Simulation summary

rhombohedral Sr2CuGa (R3m) | PBEsol | logarithmic average phonon frequency ω_log 8.9 meV | clean-limit London penetration depth 76 nm | clean-limit coherence length 2840 nm | λ⟨ω²⟩ 52 meV²
TaWMoP3 (P3m1) | PBEsol | bulk modulus B0 236 GPa
antiperovskite Sc3AlC (Pm-3m) | r²SCAN | average DOS within approximately ±0.2 eV of the Fermi level 0.128 states/eV per atom
zinc telluride, -3.6% biaxial strain in the (001) plane, other dimensions held | optB86b-vdW | conduction-band effective mass 0.09 m0; vs measured: unstrained ZnTe (F-43m): electron mass 0.12 m_e (average weighted mass)
orthorhombic TiPN3 (Pmc21) | DD-r²SCANH | calculated band gap 1.95 eV
trigonal Na2CdSe2 (P3m1) | r²SCAN, of the electrons alone, at long wavelengths | n_max − n_min 0.004 | RI 2.308
LaYO3 (R3c) | PBEsol | minimum optical phonon frequency ω_min at the Γ point (imaginary modes negative) 122.1 cm^-1
RuReBr2Cl4 (C2/m) | r²SCAN+rVV10 | largest local moment 1.58 μB | saturation magnetization 0.00 T
B2 ScCu | PBE | volume per atom 17.2 Å³/atom; vs measured: volume 17.26 Å³/atom (diffraction)
(110) gallium antimonide surface, 4.4 Å film | HSE06 | surface IP 5.26 eV; vs measured: surface ionisation energy 4.91 eV ((110) face)
LiCdPO4 (C2), Ag substituting for Cd, under +1.6% of biaxial strain in the (110) plane, 1 in 5 | PBE | unit-cell parameter a 6.990 angstrom | b lattice parameter 7.728 angstrom | lattice constant c 5.057 angstrom | mean dopant–neighbour distance over the 4 closest atoms 2.262 angstrom | volume change per atom -0.176 %
triclinic Ni2Mn3V3O12 (P1) | r²SCAN+rVV10 | mass per unit volume 5.32 g/cm3 | energy relative to competing phases 19 meV per atom | cohesive energy 5.65 eV/atom | total density of states (TDOS) at EF 0.13 per eV per atom
orthorhombic silica (Pna21) | PBE | calculated widest band gap in the vicinity of the Fermi level 5.609 eV | calculated highest occupied to lowest unoccupied eigenvalue gap 5.609 eV; vs measured: SiO2 (phase not stated): band gap 8.8 eV
(331) cubic PtTl2 surface (Fm-3m) | r²SCAN+rVV10 | work function φ 4.11 eV
cubic KNbBr6 (F-43m) | HSE06 | calculated smallest direct gap 2.27 eV
tetragonal IrTlGe4 (I4/mcm) | r²SCAN | calculated band gap 0.00 eV
tetragonal Zr8MoTc (P4/m) | PET-OMAD, Reuss's bound at 300 K (on a structure that the potential relaxed and DFT didn't) | Reuss-averaged bulk modulus BR at 300 K (ML potential) 91 GPa
orthorhombic PtCuAsS2 (Cmc21), substitutional nickel impurity at the platinum site, 1 in 6 | PBEsol | average DOS within approximately ±0.4 eV of the Fermi level 0.294 states/eV per atom
tetragonal TaAlRu2 (P4/mmm) | PBEsol | volume per atom 14.4 Å³/atom
orthorhombic Sc2TiNi3Si3 (Amm2) | PBE | mass per unit volume 5.15 g/cm3 | energy relative to competing phases 52 meV per atom | cohesive energy 5.43 eV/atom | total density of states (TDOS) at EF 0.69 per eV per atom
CdI2-type tin diselenide, 2D form, 1 layer | PBE+D3(BJ) | calculated band gap 0.78 eV; vs measured: bulk SnSe2 (1T layered hexagonal (trigonal), P-3m1): band gap 1.0 eV (optical absorption)
Σ3(111) Nb GB doped with two B atoms | PBE | solute segregation energy ΔE_seg -1.43 eV per solute | embrittling energy -0.645 eV per solute | segregation energy of the most weakly bound solute -1.44 eV | GB expansion δz 0.466 angstrom
rhombohedral RbCu2Si (R-3m) | r²SCAN | formation energy from the elements -0.06 eV/atom
antiperovskite Ti3InC | PBEsol | volume per atom 14.8 Å³/atom